{"compound": "TiCu2Zn3", "space_group": "P4/mmm", "method": "r2SCAN", "plasma frequency [eV]": 5.37, "rms Fermi velocity [×10⁵ m/s]": 6.76, "resistivity times mean free path [×10⁻¹⁶ Ω m²]": 12.3, "lowest plasma frequency [eV]": 3.61, "highest plasma frequency [eV]": 6.06, "resistivity times mean free path along best axis [×10⁻¹⁶ Ω m²]": 9.76}
{"compound": "amorphous Ge–As–Te–Se (50 at.% Ge, 17 at.% As, 9 at.% Te and 24 at.% Se)", "method": "r2SCAN+rVV10", "remark": "a learned potential made the glass", "mean Born charge (As) [e]": -0.79, "mean Born charge (Ge) [e]": 1.63, "mean Born charge (Se) [e]": -2.11, "mean Born charge (Te) [e]": -1.95}
{"compound": "CdGeAsP", "space_group": "I-42d", "system": "random alloy", "method": "HSE06", "calculated band gap with spin-orbit coupling [eV]": 1.07, "calculated gap bowing [eV]": 0.17}
{"compound": "lutetium nitride (Lu₂N)", "space_group": "P3̄m1, no. 164", "system": "using the Y₂N cell parameters", "method": "PBEsol", "resistivity at 300 K [μΩ cm]": 45.0}
{"compound": "BaSrAl2F10", "space_group": "Imm2", "method": "PBEsol", "remark": "doubtful: it relaxed to a cell whose proportions differ from the given one's by over 8%", "volume [Å³ per atom]": 14.9}
{"compound": "lanthanum copper manganese oxide (La₂CuMnO₆)", "space_group": "P1̄, no. 2", "method": "r2SCAN+U", "density [g/cm³]": 6.92, "energy above competing phases [meV/atom]": -30}
{"compound": "thionyl chloride", "space_group": "P2₁/c, no. 14", "system": "at 4 GPa", "method": "HSE06+D3", "lattice constant a [Å]": 8.250, "lattice constant b [Å]": 5.463, "lattice constant c [Å]": 7.003, "density [g/cm³]": 2.548, "mean distance to the nearest neighbour [Å]": 1.738, "shortest distance from O to its first shell of neighbours [Å]": 1.431}
{"compound": "intermetallic CaPt₂Al₂", "space_group": "I4/mmm, no. 139", "method": "r2SCAN", "absorption of a small sphere in water (400 to 700 nm) [μm²/μm³]": 31, "absorption of a small sphere in water (700 to 1350 nm) [μm²/μm³]": 3.7}
{"compound": "Cr5SnS8", "space_group": "Cm", "method": "r2SCAN", "band centre from the Fermi level (filled shells, S 3p) [eV]": -4.13}
{"compound": "P-6m2 MoP(10-10) on P21/c HfO2(11-1)", "method": "r2SCAN+rVV10 with HSE06 band edges", "remark": "this method failed a lab check: a barrier's change between two metals on one substrate", "electron barrier [eV]": 2.28, "hole barrier [eV]": 3.39}
{"compound": "calcium germanide (CaGe)", "space_group": "Cmcm, no. 63", "system": "biaxial ε∥ = -1.5%, (001) plane", "method": "HSE06", "volume [Å³ per atom]": 24.3}
{"compound": "(011̄2) Na₂BaMgP₂O₈ surface", "space_group": "P3̄, no. 147", "system": "O termination above NaO, from the bulk band edges", "method": "HSE06", "surface electron affinity [eV]": 0.67}
{"compound": "ScSiTe3", "space_group": "P21/m", "method": "r2SCAN+rVV10", "calculated band gap [eV]": 0.00}
{"compound": "Sc₂Gd₂Si₂C", "space_group": "I4/mmm, no. 139", "method": "r2SCAN", "field gradient Vzz (Gd) [×10²¹ V/m²]": -16.3, "field gradient's asymmetry (Gd)": 0.01, "quadrupole coupling size (Gd) [MHz]": 502, "highest NQR line (Gd) [MHz]": 251, "field gradient Vzz (Sc) [×10²¹ V/m²]": -11.4, "field gradient's asymmetry (Sc)": 0.00}
{"compound": "barium uranium tantalum oxide (BaUTaO₆)", "space_group": "P3̄1c, no. 163", "method": "r2SCAN+U", "electron density of states mass [m_e]": 12, "effective density of conduction states at 300 K [per cm³]": 1e+21, "distance to the next conduction band of its spin [eV]": 0.00, "distance to the conduction bottom of the other spin [eV]": 0.32, "hole density of states mass [m_e]": 25, "effective density of valence states at 300 K [per cm³]": 3.1e+21}
{"compound": "intermetallic Ca₂IrPtZn", "space_group": "Imm2, no. 44", "method": "r2SCAN", "unscreened plasma energy of free electrons [eV]": 4.20, "least unscreened plasma energy over polarisations [eV]": 3.46, "lowest plasmon [eV]": 11.14, "plasmonic quality −ε1/ε2 at 633 nm": 0.01, "sunlight absorbed by an opaque piece [%]": 50, "daylight through a 10 nm film [%]": 34}
{"compound": "BaMnWO6", "space_group": "P312", "method": "PBEsol", "lowest optical phonon at the zone centre (negative if imaginary) [cm⁻¹]": 65.08}
{"compound": "CrPt3", "space_group": "I4/mmm", "experiment": "CrPt3 (Pm-3m): ordered moment 2.88 μB (for Cr, polarized neutron diffraction)", "method": "HISS", "density of states within about 0.4 eV of the Fermi level [states/eV per atom]": 0.629, "largest spin moment on one atom [μB]": 3.571}
{"compound": "calcium scandium titanium oxide (CaSc₂TiO₆)", "space_group": "R3, no. 146", "method": "r2SCAN", "energy above hull [meV/atom]": 74, "cohesive energy [eV/atom]": 6.77, "density [g/cm³]": 3.84}
{"compound": "zinc indium selenide (Zn₂In₂Se₅)", "space_group": "R3m, no. 160", "method": "r2SCAN+rVV10", "shear modulus [GPa]": 19.9, "Young's modulus [GPa]": 52.9, "Poisson ratio": 0.33, "density [g/cm³]": 5.55, "hydrostatic bulk modulus [GPa]": 51.9, "universal anisotropy index": 0.71}
{"compound": "intermetallic MnAu₆Zn", "space_group": "Cmcm, no. 63", "method": "r2SCAN", "volume [Å³ per atom]": 16.8}
{"compound": "intermetallic Ca₅CuGa₄", "space_group": "P4/mmm, no. 123", "method": "r2SCAN", "permittivity at 633 nm (ε1)": -9.9, "permittivity at 633 nm (ε2)": 9.4}
{"compound": "magnesium bismuthate", "space_group": "P4₂/mnm, no. 136", "method": "r2SCANh", "formation energy [eV per atom]": -1.35}
{"compound": "Zn3Ga2", "space_group": "R-3m", "method": "r2SCAN", "interband ε2 (0.5 eV)": 196, "interband ε2 (0.75 eV)": 127, "interband ε2 (1 eV)": 79, "interband ε2 (1.25 eV)": 43, "interband ε2 (1.5 eV)": 33, "interband ε2 (2 eV)": 20}